First-principles data

| formula | space group | system | functional | result | lab value |
|---|---|---|---|---|---|
| GaAlSb2 | P-4m2 | - | GGA-PBEsol | lowest zone-center optical phonon frequency (negative if imaginary) 57.02 cm-1; average linear thermal expansion coefficient at 300 K 5.096 ×10⁻⁶ K⁻¹; Grüneisen parameter at 300 K 0.604; molar heat capacity at constant pressure and 300 K 93.40 J/(mol K); S at 298.15 K 144.36 J/(mol K) | - |
| GaIn2N3 | #119 | - | PET-OMAD-S (machine-learned potential) | lowest zone-center optical phonon frequency (negative if imaginary) 98.13 cm-1; average linear thermal expansion coefficient at 300 K 4.361 ×10⁻⁶ K⁻¹; Grüneisen parameter at 300 K 0.833; molar heat capacity at constant pressure and 300 K 115.38 J/(mol K); S at 298.15 K 126.84 J/(mol K) | - |
| PbFCl-type PbFI | - | - | GGA-PBEsol | lowest zone-center optical phonon frequency (negative if imaginary) 40.37 cm-1; average linear thermal expansion coefficient at 300 K 25.22 ×10⁻⁶ K⁻¹; Grüneisen parameter at 300 K 0.697; molar heat capacity at constant pressure and 300 K 73.71 J/(mol K); S at 298.15 K 138.63 J/(mol K) | - |
| AgAlTe2 | I-42d | - | GGA-PBEsol | lowest zone-center optical phonon frequency (negative if imaginary) 32.45 cm-1; average linear thermal expansion coefficient at 300 K 5.448 ×10⁻⁶ K⁻¹; Grüneisen parameter at 300 K 0.624; molar heat capacity at constant pressure and 300 K 94.68 J/(mol K); S at 298.15 K 166.28 J/(mol K) | - |
| half-Heusler PbAuY | - | - | GGA-PBEsol | lowest zone-center optical phonon frequency (negative if imaginary) 115.3 cm-1; average linear thermal expansion coefficient at 300 K 11.40 ×10⁻⁶ K⁻¹; Grüneisen parameter at 300 K 1.756; molar heat capacity at constant pressure and 300 K 74.49 J/(mol K); S at 298.15 K 131.22 J/(mol K) | - |
| wurtzite aluminium nitride (AlN) | - | at a pressure of 10 GPa | PET-OMAD-S (machine-learned potential) | lowest zone-center optical phonon frequency (negative if imaginary) 222.9 cm-1; average linear thermal expansion coefficient at 300 K 1.774 ×10⁻⁶ K⁻¹; basal-plane linear expansion coefficient α_⊥ at 300 K 2.971 ×10⁻⁶ K⁻¹; linear expansion coefficient α_∥c at 300 K -0.620 ×10⁻⁶ K⁻¹; Grüneisen parameter at 300 K 0.517; molar heat capacity at constant pressure and 300 K 29.42 J/(mol K) | AlN (P63mc) at ambient pressure: linear thermal expansion coefficient = 5.3 10⁻⁶/K (in the basal plane, 293 to 1073 K), linear thermal expansion coefficient = 2.227 10⁻⁶/K (along c, 300 K, handbook value), heat capacity = 30.4 J/(mol K) (ceramic, 98-99.8% purity); AlN (hexagonal, P63mc) at ambient pressure: linear thermal expansion coefficient = 5.7 10⁻⁶/K |
| ZrBeSi | #194 | - | PET-OMAD-S (machine-learned potential) | lowest zone-center optical phonon frequency (negative if imaginary) 183.7 cm-1; average linear thermal expansion coefficient at 300 K 6.181 ×10⁻⁶ K⁻¹; basal-plane linear expansion coefficient α_⊥ at 300 K 10.71 ×10⁻⁶ K⁻¹; linear expansion coefficient α_∥c at 300 K -2.873 ×10⁻⁶ K⁻¹; Grüneisen parameter at 300 K 1.082; molar heat capacity at constant pressure and 300 K 58.38 J/(mol K) | - |
| Heusler AlPd2Hf | #225 | at a pressure of 8 GPa | GGA-PBEsol | lowest zone-center optical phonon frequency (negative if imaginary) 96.31 cm-1; average linear thermal expansion coefficient at 300 K 8.810 ×10⁻⁶ K⁻¹; Grüneisen parameter at 300 K 2.132; molar heat capacity at constant pressure and 300 K 97.80 J/(mol K); S at 298.15 K 155.60 J/(mol K) | AlPd2Hf (cubic Heusler, Fm-3m) at ambient pressure: linear thermal expansion coefficient = 14 10⁻⁶/K (293 to 723 K, high-temperature powder x-ray diffraction) |
| hexagonal titanium diboride (TiB2) | - | - | GGA-PBEsol | lowest zone-center optical phonon frequency (negative if imaginary) 525.5 cm-1; average linear thermal expansion coefficient at 300 K 4.644 ×10⁻⁶ K⁻¹; basal-plane linear expansion coefficient α_⊥ at 300 K 3.498 ×10⁻⁶ K⁻¹; linear expansion coefficient α_∥c at 300 K 6.936 ×10⁻⁶ K⁻¹; Grüneisen parameter at 300 K 1.277; molar heat capacity at constant pressure and 300 K 43.71 J/(mol K) | linear thermal expansion coefficient = 8.28 10⁻⁶/K, linear thermal expansion coefficient = 6.6 10⁻⁶/K (hexagonal, in the basal plane, 298 to 1273 K), linear thermal expansion coefficient = 8.6 10⁻⁶/K (hexagonal, along c, 298 to 1273 K), heat capacity = 44.1 J/(mol K) (298.15 K) |
| PdBe5 | #216 | - | GGA-PBEsol | lowest zone-center optical phonon frequency (negative if imaginary) 280.9 cm-1; average linear thermal expansion coefficient at 300 K 10.63 ×10⁻⁶ K⁻¹; Grüneisen parameter at 300 K 1.507; molar heat capacity at constant pressure and 300 K 104.94 J/(mol K); S at 298.15 K 81.54 J/(mol K) | - |
| AlBAs2 | #115 | - | PET-OMAD-S (machine-learned potential) | lowest zone-center optical phonon frequency (negative if imaginary) 111.2 cm-1; average linear thermal expansion coefficient at 300 K 3.993 ×10⁻⁶ K⁻¹; basal-plane linear expansion coefficient α_⊥ at 300 K 1.325 ×10⁻⁶ K⁻¹; linear expansion coefficient α_∥c at 300 K 9.328 ×10⁻⁶ K⁻¹; Grüneisen parameter at 300 K 0.573; molar heat capacity at constant pressure and 300 K 82.32 J/(mol K) | - |
| BaLiSb | #194 | - | PET-OMAD-S (machine-learned potential) | lowest zone-center optical phonon frequency (negative if imaginary) 62.38 cm-1; average linear thermal expansion coefficient at 300 K 19.27 ×10⁻⁶ K⁻¹; basal-plane linear expansion coefficient α_⊥ at 300 K 22.88 ×10⁻⁶ K⁻¹; linear expansion coefficient α_∥c at 300 K 12.04 ×10⁻⁶ K⁻¹; Grüneisen parameter at 300 K 1.368; molar heat capacity at constant pressure and 300 K 72.18 J/(mol K) | - |
| Mg2Pb | Fm-3m | - | GGA-PBEsol | lowest zone-center optical phonon frequency (negative if imaginary) 173.2 cm-1; average linear thermal expansion coefficient at 300 K 18.88 ×10⁻⁶ K⁻¹; Grüneisen parameter at 300 K 1.482; molar heat capacity at constant pressure and 300 K 73.38 J/(mol K); S at 298.15 K 114.60 J/(mol K) | linear thermal expansion coefficient = 21.5 10⁻⁶/K (298 K), heat capacity = 72.43 J/(mol K) (300 K), standard entropy = 119.3 J/(mol K) (298 K) |
| O3-RhNaO2 | #166 | - | GGA-PBEsol | lowest zone-center optical phonon frequency (negative if imaginary) 175.1 cm-1; average linear thermal expansion coefficient at 300 K 11.17 ×10⁻⁶ K⁻¹; Grüneisen parameter at 300 K 1.390; molar heat capacity at constant pressure and 300 K 78.96 J/(mol K); S at 298.15 K 71.12 J/(mol K) | - |
| CuPt-ordered InP0.5As0.5 | #160 | - | PET-OMAD-S (machine-learned potential) | lowest zone-center optical phonon frequency (negative if imaginary) 46.45 cm-1; average linear thermal expansion coefficient at 300 K 5.483 ×10⁻⁶ K⁻¹; Grüneisen parameter at 300 K 0.670; molar heat capacity at constant pressure and 300 K 46.62 J/(mol K); S at 298.15 K 70.88 J/(mol K) | - |
| w-boron nitride (BN) | - | at a pressure of 4 GPa | GGA-PBEsol | lowest zone-center optical phonon frequency (negative if imaginary) 468.8 cm-1; average linear thermal expansion coefficient at 300 K 1.539 ×10⁻⁶ K⁻¹; basal-plane linear expansion coefficient α_⊥ at 300 K 1.526 ×10⁻⁶ K⁻¹; linear expansion coefficient α_∥c at 300 K 1.564 ×10⁻⁶ K⁻¹; Grüneisen parameter at 300 K 0.811; molar heat capacity at constant pressure and 300 K 16.068 J/(mol K) | BN (w-BN (wurtzite), P63mc) at ambient pressure: heat capacity = 16.51 J/(mol K) (300 K); BN (wurtzite, P63mc) at ambient pressure: linear thermal expansion coefficient = 2.7 10⁻⁶/K (296 K), linear thermal expansion coefficient = 2.3 10⁻⁶/K (in the basal plane, 300 K), linear thermal expansion coefficient = 2.7 10⁻⁶/K (along c, 300 K) |